Q: What does AM05 give for TaTiRh6 in Fm-3m (remark: doubtful: it includes the strain energy of another functional's geometry)?
A: The enthalpy of mixing ΔH_mix from the Pm-3m end members TiRh3 and TaRh3 is -4.049 meV atom⁻¹.

Task: estimate the HSE06 result for Li2MoO4 (dilithium molybdate) in I-4.
Answer: V/N 13.5 Å^3/atom
Experimentally, Li2MoO4 (R-3) has a volume of 13.49 Å³/atom (150 K, diffraction).

Task: estimate the HSE06 result for Hf2ZrN3I3 in Pmmn.
Answer: computed E_gap 2.44 eV

Task: estimate the r2SCAN result for LuBO3 (lutetium borate) in Pnma.
Answer: calculated density 7.58 g/cm3, E_hull (compound itself excluded from the hull) 90 meV atom⁻¹ and cohesive energy (E_coh) 7.05 eV/atom
Measurements on LuBO3 (phase not stated) find a density of 6.9 g/cm³.

Task: estimate the PBE result for the (001) face of orthorhombic cobalt monophosphide (film thickness 8.2 Å).
Answer: electronic DOS in a window of about ±0.2 eV centered on the Fermi energy 0.369 states/eV per atom

Task: estimate the r2SCAN result for MgAl2Ge2O8 in Cmce.
Answer: largest principal effective mass of holes 19.54 m_0, vertical energy spacing from the valence band edge to the next band below 0.18 eV, smallest splitting between the lowest and next conduction bands near the conduction band minimum 2.21 eV, closest approach in energy of the top valence band to the next lower band around the VBM 0.00 eV, energy of the lowest opposite-spin conduction state above the conduction band minimum 0.00 eV and splitting between the spin-up and spin-down valence band maxima 0.00 eV

Task: estimate the r²SCAN+rVV10 result for TlCuWS4 in I-4.
Answer: formation energy from the elements -0.56 eV/atom

Task: estimate the PBEsol result for NbBeB in P6_3/mmc.
Answer: resistivity of a square wire of width 8 nm at 300 K 40.3 μΩ·cm

Task: estimate the PBEsol result for zinc-blende ZnTe (biaxially strained by +1% in the (001) plane, cell otherwise fixed) (remark: doubtful).
Answer: average in-plane stress (tensile positive) 1.030 GPa

Q: What does PBE give for ordered Al0.25Ga0.75P in I-42m?
A: The computed E_gap is 1.62 eV.

Q: What does PET-OMAD-S (machine-learned potential) give for NiAs-type PtPb?
A: The Voigt–Reuss–Hill shear modulus is 21.93 GPa, the aggregate Young's modulus Y (VRH) is 61.21 GPa, the single-crystal elastic constant C11 is 110.7 GPa, the single-crystal elastic constant C12 is 91.88 GPa, the single-crystal elastic constant C13 is 74.12 GPa and the single-crystal elastic constant C33 is 194.1 GPa.

Task: estimate the r²SCAN+rVV10 result for CaBe2Ge2 in I4/mmm.
Answer: calculated density 4.26 g/cm3, E_hull (compound itself excluded from the hull) 34 meV atom⁻¹, cohesive energy (E_coh) 3.93 eV/atom and electronic density of states at the Fermi level N(E_F) 0.20 per eV per atom
When CaBe2Ge2 (CaBe2Ge2 type, P4/nmm) is measured, the density is 4.21 g/cm³ (X-ray diffraction).

Q: What does PW91 give for antifluorite sodium sulphide (+3% isotropic strain within the (110) plane)?
A: The energy difference ΔE with respect to the unstrained lattice is 6.153 meV atom⁻¹ and the average in-plane stress (tensile positive) is 1.583 GPa.

Q: What does HSE06+D3 give for CsLuMgS3 in Cmcm?
A: The V/N is 26.1 Å^3/atom.

Q: What does r2SCAN give for Ru3Rh2Si5 in P4/mmm?
A: The V/N is 12.6 Å^3/atom.

Task: estimate the r2SCAN result for BaCuAs in P-6m2.
Answer: calculated density 6.08 g/cm3, E_hull (compound itself excluded from the hull) -37 meV atom⁻¹, cohesive energy (E_coh) 3.84 eV/atom and electronic density of states at the Fermi level N(E_F) 0.056 per eV per atom

Task: estimate the PBEsol result for the (001) face of rock-salt lanthanum monosulfide (film thickness 14.5 Å).
Answer: surface energy 0.66 J/m^2

Q: What does r2SCAN give for V4FeGe3 in I4/mcm?
A: The calculated density is 7.16 g/cm3, the E_hull (compound itself excluded from the hull) is -1 meV atom⁻¹, the cohesive energy (E_coh) is 4.72 eV/atom and the electronic density of states at the Fermi level N(E_F) is 0.38 per eV per atom.

Q: What does r2SCAN give for FeBe5 in F-43m?
A: The calculated density is 3.33 g/cm3 and the electronic density of states at the Fermi level N(E_F) is 0.55 per eV per atom.
When FeBe5 (phase not stated) is measured, the density is 3.289 g/cm³ (X-ray density).

Q: What does PBE give for Cr2FeC in Pnma?
A: The magnetic moment is 0.00 Bohr magnetons per atom.

Q: What does r2SCAN give for ordered Si0.5Ge0.5 in Pmma (-0.5% isotropic strain within the (001) plane)?
A: The longest Si–neighbour distance in the first coordination sphere is 2.396 angstrom and the (001) out-of-plane strain is 0.355 %.

Task: estimate the r2SCAN result for Cs2NbOBr5 in I4mm.
Answer: formation energy from the elements -1.81 eV/atom

Q: What does MACE-MPA-0 (machine-learned potential) give for Ti3SiO8 in Cmmm?
A: The V/N is 9.9 Å^3/atom.

Task: estimate the PET-OMAD-S (machine-learned potential) result for NaYS2 (sodium yttrium sulfide) in R-3m (P = 0.5 GPa).
Answer: bulk modulus B 53 GPa

Task: estimate the HSE06 result for Ca4Bi2Te in Pbam.
Answer: computed E_gap 0.96 eV

Task: estimate the VASP (PBEsol with hybrid band edges) result for MoS2 with 10^18 phosphorus dopant atoms per cubic centimetre, synthesized at 635 °C with the anion share set to 0.65.
Answer: log₁₀(p/cm⁻³) 16.47, log10 of the solubility limit in cm⁻³ 16.97 and supersaturation Δμ 0.319 eV

Task: estimate the r²SCAN+rVV10 result for CrSb3 in Im-3.
Answer: computed E_gap 0.00 eV

Q: What does r²SCAN+rVV10 give for K2Se3 (potassium triselenide) in Cmc2_1?
A: The V/N is 29.9 Å^3/atom.
In the lab, it shows a volume of 30.89 Å³/atom (diffraction).

Task: estimate the r²SCAN+rVV10 result for Ag2InRhF8 in P-1.
Answer: formation energy from the elements -1.93 eV/atom

Q: What does r²SCAN+rVV10 give for KZnAs in P-6m2?
A: The formation energy from the elements is -0.58 eV/atom.

Task: estimate the r2SCAN result for BiAsO4 in I41/a.
Answer: electronic part of the relative permittivity at the r²SCAN level 4.98

Task: estimate the PBEsol result for hexagonal Na3Sb in P63/mmc (-2% biaxial strain in the (0001) plane).
Answer: min. optical phonon freq. at Γ (imag. as negative) 39.30 1/cm